Calculated properties

crystal	symmetry	system	theory	remark	result	experiment
chalcopyrite AgTlSe2	I-42d, #122	-	G0W0 from r²SCAN	-	inelastic mean free path of electrons at 5 eV by G0W0 1.8 nm; lifetime of holes at 2 eV by G0W0 7.1 fs; inelastic mean free path of holes at 2 eV by G0W0 1.79 nm	-
RbDy2Ag3Te5	Cmcm	-	r²SCAN+rVV10	-	formation energy -1.03 eV per atom	-
Ir7Er4Ge6	Im-3m, #229	-	r2SCAN meta-GGA	-	absorption of a small sphere in water (400 to 700 nm) 7.8 μm²/μm³; absorption of a small sphere in water (700 to 1350 nm) 3.0 μm²/μm³	-
UTlF6	R-3, #148	-	r2SCAN meta-GGA	doubtful	elastic constant C44 4.48 GPa; Poisson's ratio (Hill average) 0.298; longitudinal speed of sound in a polycrystal 2.147 km/s; transverse speed of sound in a polycrystal 1.152 km/s; elastic Debye temperature 148.4 K	-
RhPtCa2O6	C2/m, #12	T = 300 K	r2SCAN meta-GGA	-	median speed (heat carriers along the best direction) 2.8 km/s; median lifetime (heat carriers along the best direction) 9.3 ps	-
Mg4Pd5Sn4	R3m	-	r2SCAN meta-GGA	-	resistivity times mean free path along worst axis 16.3 ×10⁻¹⁶ Ω m²	-
silicon phosphide (SiP)	C2/m, #12	+1.5% uniaxial strain parallel to [010]	HSE06+D3(BJ)	-	calculated band gap 1.05 eV	unstrained SiP (Cmc21): band gap = 1.71 eV
AgS4	C2/m, #12	-	r²SCAN+rVV10	-	shear modulus 13.6 GPa; Young's modulus 35.4 GPa; Poisson ratio 0.30; density 3.33 g/cm³; hydrostatic bulk modulus 20.0 GPa; universal anisotropy index 4.6	-
zinc-blende InP	F-43m	C on P's site next to Se on P's site	HSE06 hybrid DFT	shallow levels aren't counted	only stable charge 0 e	-
Ca3Ga2	Immm	-	r2SCAN meta-GGA	-	bulk modulus 35 GPa	-
AlGa2La8	Immm, #71	-	r2SCAN meta-GGA	-	formation energy -0.29 eV per atom	-
AlZn3Sr2	Cm, #8	-	r2SCAN meta-GGA	-	volume 24.1 Å³ per atom	-
NpMgK2O6	Fm-3m, #225	-	r2SCAN meta-GGA	-	states at the Fermi level 0.95 per eV per atom	-
delafossite cuprous ferrite	-	-	r²SCAN, with a whole hole	-	cross-section at the first peak of the O K edge with a whole hole 0.889 Mb; first peak of the O K edge with a whole hole 532.46 eV; first inflection of the O K edge with a whole hole 529.7 eV; tallest peak of the O K edge with a whole hole 540.8 eV	-
AlLaCaGeN4	I-4, #82	-	an estimate of Ce³⁺'s light (PBEsol ΔSCF and a learned potential's force constants)	-	estimated Stokes shift of Ce³⁺ 0.18 eV; estimated width of each of Ce³⁺'s two emission bands at 300 K 170 meV	-
Al3In3As2Sb4	P3m1, #156	-	PET-MAD-S 1.6 (machine-learned potential)	-	elastic constant C44 22.18 GPa; Poisson's ratio (Hill average) 0.290; Vickers hardness (empirical estimate) 3.737 GPa; longitudinal speed of sound in a polycrystal 4.127 km/s; transverse speed of sound in a polycrystal 2.244 km/s; elastic Debye temperature 240.1 K	-
RuTaAs	Pnma, #62	-	r2SCAN meta-GGA	-	mean Bader charge (Ta) 1.32 e; mean Bader charge (Ru) -0.55 e; mean Bader charge (As) -0.77 e	-
amorphous Ga52Al26Zn16In6 oxide	-	-	r2SCAN meta-GGA	a learned potential made the glass	static dielectric constant 10.2	-
C16H16FNO3	P2_1, #4	-	r²SCAN+rVV10 shifted to the HSE06 gap	-	refractive index at 589 nm (along b) 1.69; refractive index at 589 nm (at 44° from a) 1.82; refractive index at 589 nm (at 28° from c) 2.16	-
ScNi4Au	F-43m	-	r2SCAN meta-GGA	-	interband ε2 (0.5 eV) 77; interband ε2 (0.75 eV) 56; interband ε2 (1 eV) 60; interband ε2 (1.25 eV) 47; interband ε2 (1.5 eV) 38; interband ε2 (2 eV) 21	-
MnCaBaTe3	Pnma, #62	T = 300 K	r²SCAN+rVV10	-	lattice thermal conductivity 0.88 W/(m K); isotopically pure lattice thermal conductivity 0.88 W/(m K); lattice thermal conductivity in 100 nm grains 0.73 W/(m K); lattice thermal diffusivity 0.73 mm²/s; isochoric heat capacity 1.21 MJ/(m³ K); heat capacity weighted anharmonic linewidth percent of frequency 3.5	-
Ce2SeF4	R-3m, #166	-	r²SCAN+U	-	mean Bader charge (Ce) 2.24 e; mean Bader charge (Se) -1.27 e; mean Bader charge (F) -0.80 e	-
Cu6I5Br	P3m1, #156	-	r²SCAN+rVV10	-	bulk modulus 26 GPa	-
Co4CaAs2	P4_2/mnm, #136	-	MACE-MPA-0 (machine-learned potential)	-	formation energy -0.39 eV per atom	-
CeAuGe	P63mc	-	r2SCAN meta-GGA	-	largest spin moment on one atom 0.759 μB	ordered moment = 1.05 μB (for Ce, 1.5 K, neutron powder diffraction)
C10H14N2O4S	P-1, #2	-	HSE06 hybrid DFT	-	calculated least direct gap 4.14 eV; calculated band gap with spin-orbit coupling 4.12 eV	-
Rh2Ru	P-3m1, #164	-	DFT (PBEsol)	-	resistivity from phonons at 300 K (in the basal plane) 5.845 μΩ cm; resistivity from phonons at 300 K (along c) 8.329 μΩ cm; electron-phonon coupling constant λ 0.442; electrons' mean free path at 300 K 7.345 nm	-
Hf2ZrSSe5	P3m1, #156	-	rVV10	-	hole mass (harmonic mean over directions) 0.264 m_e; shear modulus (Hill average) 23.33 GPa; Young's modulus (Hill average) 57.68 GPa; elastic constant C11 114.5 GPa; elastic constant C12 24.46 GPa	-
tetragonal CuInS2(101)/tetragonal CuAlSe2(101) interface, lattice match 3	-	-	r²SCAN+rVV10	this method missed its lab check	valence offset (film less substrate) 0.31 eV; conduction offset (film less substrate) -0.86 eV	-
C33H34BLiN2O6	P1	-	r²SCAN+rVV10 shifted to the HSE06 gap	-	refractive index at long wavelengths 1.72; electronic permittivity 2.97; refractive index at 589 nm 1.76; birefringence at long wavelengths 0.186; birefringence at 589 nm 0.206; Abbe number 26	-
Ba5Sr2Zn	Pbam	-	r2SCAN meta-GGA	-	nearest neighbours (Sr–Zn) 3.50 Å; nearest neighbours (Ba–Zn) 3.53 Å; nearest neighbours (Ba–Ba) 4.29 Å	-
Mg5Ag4Ga4	I4/m	-	r2SCAN meta-GGA	-	permittivity at 633 nm (ε1) -27; permittivity at 633 nm (ε2) 23	-